First-principles data

With MACE-MPA-0 (machine-learned potential), we obtain for Fe3CoPt2Ni6 [Pm] an incompressibility of 198 GPa. With r²SCAN, we obtain for ScAg₂Zn₂ [Cm, #8] an incompressibility of 97 GPa. Calculations on Ta₃BC₂ [I4/mmm, #139] with r²SCAN yield an incompressibility of 314 GPa. Calculations on antifluorite magnesium germanide [Fm3̄m, #225] with HSEsol yield an incompressibility of 56 GPa. Measurements on it find a bulk modulus of 54.6 GPa (Voigt average from measured stiffnesses). With r²SCAN, we obtain for Ca₃MgZn₆N₆F₂ [R3m, #160] an incompressibility of 114 GPa. Calculations on SrGeOS [Pbcm] with r²SCAN yield an incompressibility of 46 GPa. Calculations on HfSe₅ [Cmcm, #63] with r2SCAN+D4 yield an incompressibility of 28 GPa. With r²SCAN, we obtain for Mg₇In₄ [P6̄m2, #187] an incompressibility of 45 GPa. With r²SCAN, we obtain for ilmenite-type lithium niobate [R3̄, #148] an incompressibility of 90 GPa. Experiment gives LiNbO3 (trigonal, R3c) a bulk modulus of 114.9 GPa (single crystal, 293 K, Hill average of single-crystal constants, adiabatic, resonance). With GGA-PBEsol, we obtain for VCo₇ [P6̄m2, #187] (remark: doubtful) an incompressibility of 245 GPa. Calculations on K₂O (dipotassium oxide) [Pnma, #62] with GGA-PBEsol yield an incompressibility of 26 GPa. Calculations on YFeO₃ (yttrium orthoferrite) [P6₃/mmc, #194] with r2SCAN+U yield an incompressibility of 175 GPa. Calculations on Zn₂Cd₂SSe₂Te [Cm, #8] with Stillinger-Weber (force field) yield an incompressibility of 64 GPa. With r²SCAN, we obtain for Pb2In(PO4)(P2O7) [P21/c] an incompressibility of 58 GPa. Calculations on C₇H₁₀CoN₂O₁₁ [P1̄, #2] with r2SCAN+U+rVV10 yield an incompressibility of 26 GPa. Calculations on Ta₄Ga₂C [Pbam, #55] with r²SCAN yield an incompressibility of 201 GPa. With r2SCAN+U, we obtain for MgGaCrO₄ [P4₁22, #91] an incompressibility of 199 GPa. Calculations on AcNb₄O₆ [P4/mmm, #123] with r²SCAN yield an incompressibility of 218 GPa. Calculations on Nb7IrGa24 [P4/mmm] with r²SCAN yield an incompressibility of 135 GPa. With r²SCAN, we obtain for IrSb₆O₁₂ [R3̄, #148] an incompressibility of 24 GPa. With r²SCAN, we obtain for MoIr3 [P63/mmc] an incompressibility of 366 GPa. With HSE, we obtain for NaRhS₂ [P3̄m1, #164] an incompressibility of 76 GPa. Calculations on Ti₈C₄Bi [C2/m, #12] with r²SCAN yield an incompressibility of 151 GPa. With r²SCAN, we obtain for Li₂ZrF₆ (lithium hexafluorozirconate) [C2/c, #15] an incompressibility of 76 GPa. With r²SCAN, we obtain for TiTa₅W₅B₂ [Amm2, #38] an incompressibility of 261 GPa. With BLYP, we obtain for Ca₂Fe₂O₅ (dicalcium ferrite) [Pnma, #62] an incompressibility of 113 GPa. Calculations on Hf₂MoPt [P4/mmm, #123] with BEEF-vdW yield an incompressibility of 171 GPa. With r²SCAN, we obtain for GdScO₂ [R3̄m, #166] an incompressibility of 120 GPa. With r²SCAN, we obtain for ZrO₂ (zirconium dioxide) [Pbcn, #60] an incompressibility of 143 GPa. In the lab, ZrO2 (P21/c) shows a bulk modulus of 187 GPa (single crystal, average of single-crystal elastic constants from Brillouin scattering). Calculations on TaVMo₆ [Cmmm, #65] with r²SCAN yield an incompressibility of 256 GPa. Calculations on Ca₂YCu [P4mm, #99] with r²SCAN yield an incompressibility of 31 GPa. With r²SCAN, we obtain for TaNb₅W₄ [P4/mmm, #123] an incompressibility of 228 GPa.